First-principles data

MACE-MPA-0+D3(BJ) (machine-learned potential) run on AgC4N3 (Ima2), +0.8% (010) biaxial strain finished: volume = 15 Å³/atom
r²SCAN+rVV10 run on ThTe2 (P-62m) finished: volume = 31 Å³/atom
DFT (r2SCAN) run on NaNd(SO4)2·H2O (P3121) finished: volume = 12 Å³/atom; vs experiment: volume 12.01 Å³/atom (296 K, diffraction)
DFT (r2SCAN) run on In2CaGeO6 (R3), R3 site ordering, fraction of unlike pairs = 80% finished: volume = 12 Å³/atom
DFT (r2SCAN) run on Ta5ScC6 (C2/m) finished: volume = 11 Å³/atom
DFT (r2SCAN) run on IrMg3 (P6_3/mmc) finished: volume = 18 Å³/atom; vs experiment: volume 18.43 Å³/atom (diffraction)
DFT (r2SCAN) run on AuGa (Pnma) finished: volume = 18 Å³/atom; vs experiment: volume 17.14 Å³/atom (diffraction)
SG4 run on Al5CuNi2Co2 (P2/m) finished: volume = 12 Å³/atom
SevenNet-0 (machine-learned potential) run on Nb12WO33 (C2) finished: volume = 15 Å³/atom
DFT (r2SCAN) run on Sc5CaS6 (C2/m) finished: volume = 18 Å³/atom
r²SCAN+D3(BJ)-ATM run on NbCsO3 (R3m) finished: volume = 15 Å³/atom; vs experiment: NbCsO3 (P21/c): volume 18.67 Å³/atom (diffraction)
r²SCAN+D3(BJ) run on Sn2S3Se (P3m1), +1% (0001) biaxial strain finished: volume = 24 Å³/atom